Calculated properties

With r2SCAN, we obtain for the (100) surface of zircon-type YAsO4 (I41/amd) (ending in O over YAsO2, from the bulk band edges) an E_vac − E_CBM of 3.3 eV. Calculations on GaInCa (P-6m2, hexagonal) with r2SCAN yield an absorption cross section per particle volume (C_abs/V) for a small sphere immersed in water, 400 to 700 nm of 9.2 μm²/μm³ and an absorption cross section per particle volume (C_abs/V) for a small sphere immersed in water, 700 to 1350 nm of 1.4 μm²/μm³. Calculations on laurionite-type BaOHI with r2SCAN and r2SCAN+rVV10 yield a wavenumber of the highest-lying longitudinal polar phonon of 3762 cm⁻¹. With r2SCAN, we obtain for BaPdTeO6 (P312) (at 300 K) a lattice thermal conductivity along the a axis of 10 W m-1 K-1, a lattice contribution to the b-axis thermal conductivity of 10 W m-1 K-1 and a LTC along the c-axis of 4.4 W m-1 K-1. Calculations on CuNiMg14 (Amm2, orthorhombic) with r2SCAN yield an imaginary dielectric function ε2 (interband only) at 3 eV of 4.0 and an imaginary dielectric function ε2 (interband only) at 5 eV of 1.0. With r2SCAN, we obtain for normal spinel Ga2MgO4 (temperature: 300) a largest eigenvalue of κ_lat (r2SCAN, phonon BTE, T = 300 K) of 22.47 W m-1 K-1, a r2SCAN-BTE orientationally averaged lattice thermal conductivity at room temperature in the isotopically pure limit of 22.71 W m-1 K-1, a four-phonon (4ph) share of scattering among the phonons responsible for heat transport at room temperature from the Peierls–Boltzmann equation in r2SCAN of 3.1 %, a thermal-conductivity-weighted median phonon mean free path at room temperature from r2SCAN BTE calculations of 148.5 nm, a r2SCAN phonon thermal conductivity in the a direction at room temperature from Boltzmann transport theory of 22.47 W m-1 K-1 and a κL along b at room temperature (r2SCAN, phonon BTE) of 22.47 W m-1 K-1. Experimentally, it has a thermal conductivity of 16.26 W/(m K) (spinel, single crystal, 298 K). Calculations on MnV4S8 (C2/m) with r2SCAN shifted to the HSE06 gap yield a calculated offset of the absorption onset above the band gap of 0.01 eV, a direct absorption onset at α = 10 μm⁻¹ of 1.12 eV, an optical absorption coefficient for vertical transitions at a wavelength of 589 nm of 35 per μm and a theoretical maximum power conversion efficiency of a 0.5 μm thick solar cell from direct absorption of 32.8 %. Calculations on SnMn3 (Fm-3m, cubic) with SevenNet-0 (machine-learned potential) (remark: not the ground state) yield a formation energy from the elements of 0.2 eV/atom. With r2SCAN, we obtain for Sr2Au3 (Immm) a compression modulus of 55 GPa. Calculations on CaAgSb (P63mc) with r2SCAN+rVV10 shifted to the HSE06 gap yield a static index of refraction (electronic only) of 3.60, a high-frequency dielectric constant of 13.0, a n(589 nm) of 4.38, a long-wavelength birefringence of 0.051, a birefringence at 589 nm of 0.099 and a direct absorption onset at α = 1 μm⁻¹ of 1.27 eV. Calculations on PdCaSr2Ba (P4/mmm, tetragonal) with r2SCAN yield an average volume per atom of 44 Å³ per atom. With HSE06, we obtain for Sb vacancy in tetradymite-type Sb2Te2Se (R-3m) a (0/-1) acceptor level above the valence band of 0.00 eV, a (0/-1) acceptor level below the conduction band of 0.35 eV, a (-1/-2) double acceptor level above the valence band of 0.00 eV, a (-1/-2) double acceptor level below the conduction band of 0.35 eV, a (-2/-3) triple acceptor level above the valence band of 0.00 eV and a (-2/-3) triple acceptor level below the conduction band of 0.35 eV. With r2SCAN+rVV10, we obtain for Ca2GeSe4 (P21, monoclinic) a germanium electric field gradient (Vzz) of -1.74 ×10²¹ V/m², a quadrupole asymmetry parameter for germanium of 0.12, an absolute value of eQV_zz/h at the germanium nucleus of 8.23 MHz and a highest-frequency Ge NQR line of 1.37 MHz. With r2SCAN+rVV10 with HSE06 band edges, we obtain for GeSe(001) contacted by TiIr3(110) (remark: this method failed a lab check: a barrier's change between two metals on one substrate) a φBn of 0.846 eV and a φBp of 0.486 eV. Calculations on Ga2Co2LaB (P4/mmm, tetragonal) with r2SCAN yield an average interband ε₂ between 800 and 2500 nm of 26. Calculations on ZrPbO3 (P21/m, monoclinic) (at 4 GPa) with HSE06 yield a calculated bandgap of 3.9 eV. Calculations on PdAuTi6 (Pm-3, cubic) with HSE06 yield an average volume per atom of 16 Å³ per atom. With r2SCAN, we obtain for Ga2AgAsS2 (I-4m2, tetragonal) (at 1 GPa) an average volume per atom of 22 Å³ per atom. Calculations on BiSbSTeSe (Cm, monoclinic) with HSEsol (remark: doubtful: it includes the strain energy of another functional's geometry) yield an energy of mixing ΔE_mix (reference states: BiSbSTe2 and BiSbSSe2, both in space group Cm) of -10.30 meV atom⁻¹. With r2SCAN+rVV10, we obtain for Rb2K2P3 (Cmcm) a mean Bader charge on rubidium atoms of 0.72 e, a mean Bader charge on potassium atoms of 0.75 e and a mean Bader charge on phosphorus atoms of -0.98 e. Calculations on ordered In0.5Al0.5S (C2/c, monoclinic) with r2SCAN+SOC (remark: The undoped crystal's own electrons and holes change the coefficient by 10 μV/K or more up to 10¹⁸ per cm³ at 600 K and up to 10¹⁹ at 900 K, and the second set's often at heavier doping and lower temperature too. Those values hang on the gap, and on giving electrons and holes the same relaxation time. r2SCAN usually makes a gap too narrow. HSE06 gives these bands a gap of 0.92 eV) yield an undoped electrical conductivity over relaxation time along the best-conducting direction at 600 K of 0.031 ×10¹⁸ per Ω m s, an undoped electrical conductivity over relaxation time along the best-conducting direction at 900 K of 0.49 ×10¹⁸ per Ω m s, a second-highest principal conductivity over scattering time at 600 K without doping of 0.0052 ×10¹⁸ per Ω m s, a second-highest principal conductivity over scattering time at 900 K without doping of 0.082 ×10¹⁸ per Ω m s, a σ3/τ (undoped, 600 K) of 0.0051 ×10¹⁸ per Ω m s and a σ3/τ (undoped, 900 K) of 0.080 ×10¹⁸ per Ω m s. Calculations on VZnF6 (C2/m, monoclinic) with r2SCAN+U yield an effective mass of holes at 21° to the ab-plane normal of 14 mₑ, an effective hole mass parallel to b of 23 mₑ and a hole effective mass along [10−1] of 32 mₑ. Calculations on GaIrSr (C2/m, monoclinic) with r2SCAN yield an average volume per atom of 23 Å³ per atom. Calculations on C6H21BN3P (Cc, monoclinic) with r2SCAN+rVV10 yield a compression modulus of 10 GPa. With PBEsol, we obtain for Ni4Sn3In (Cm) an average volume per atom of 17 Å³ per atom. With r2SCAN+SOC, we obtain for rhombohedral LaFeO3 (R-3c) a density of states N(E) averaged over approximately EF ± 0.2 eV of 0.196 states/eV per atom, a largest local magnetic moment (spin contribution) of 4.112 Bohr magnetons and a maximum absolute site-resolved orbital moment m_orb of 0.017 Bohr magnetons. In experiments on LaFeO3 (Pnma), the ordered moment is 4 μB (for Fe, 290 K, neutron powder diffraction). Calculations on Cr(110) on LiF(001) (rock salt structure) with r2SCAN+rVV10 yield an interfacial separation of 2.49 Å. Calculations on the (01-12) face of WMn3O6 (R-3, rhombohedral) (top layer MnO2, then Mn) with r2SCAN+U yield a scalar surface stress ½ Tr f (positive if tensile) of -0.8 N/m. With r2SCAN, we obtain for the (01-12) face of In2PtPd (P-3m1, trigonal) a specific surface energy of 1.0 J/m2. Calculations on SnZn5Sr2 (Cmcm, orthorhombic) with r2SCAN yield a Fermi-level DOS including spin-orbit effects of 0.61 per eV per atom. With HSE06, we obtain for Tl2SrUS4 (P2/m) a calculated bandgap of 2.0 eV. Calculations on P on Si's site in Ca3Al2Si3O12 (Ia-3d) with r2SCAN with HSE06 band edges yield a no. of unpaired e⁻ (charge +1) of 0.00, a no. of unpaired e⁻ (charge 0) of 1 and a no. of unpaired e⁻ (charge -1) of 0.00.